Zr4O5N2 (#108) was studied in r2SCAN meta-GGA, where its ΔH_f equals -3.13 eV atom⁻¹.

2H-MoSe2 (#194) was studied in r2SCAN+rVV10, where its ΔH_f equals -0.76 eV atom⁻¹. As measured, MoSe2 (P63/mmc) has a formation enthalpy of -234.2 kJ/mol, or -0.8091 eV/atom (powder, 298.15 K, fluorine-combustion calorimetry).